Calculated properties

r²SCAN gives HgMnS₂ (R3m) a V/N of 24 A^3/atom.

r²SCAN predicts that AuCrSe₄ (P2/m) has a V/N of 23 A^3/atom.

r²SCAN+U predicts that F₃K₂MnO₄S (P2₁/c) has a V/N of 15 A^3/atom. Experimentally, F3K2MnO4S (Pbcn) has a volume of 15.02 Å³/atom (diffraction).

HSE06+D3 gives CCl₃F₃Ge (C2/m) (uniaxially strained by +1% along [100]) a V/N of 23 A^3/atom.

r²SCAN gives BiGe₂SbSe₅ (Cm) a V/N of 28 A^3/atom.

r²SCAN gives CsNpO₈V₂ (C2/m) a V/N of 20 A^3/atom.

r²SCAN+rVV10 gives C₆H₁₀N₄O₄ (P1̄) a V/N of 9 A^3/atom. Measurements on it find a volume of 9.37 Å³/atom (293 K, diffraction).

r²SCAN+D3(BJ) predicts that delafossite CuO₂Y (R3̄m) (uniaxially strained by +1% along [112̄0]) has a V/N of 15 A^3/atom.